| formula | symmetry | theory | volume per atom [Å3/atom] | experiment |
|---|---|---|---|---|
| tetragonal SrC2 | I4/mmm | PBE | 19.3 | volume 19.09 Å³/atom (diffraction) |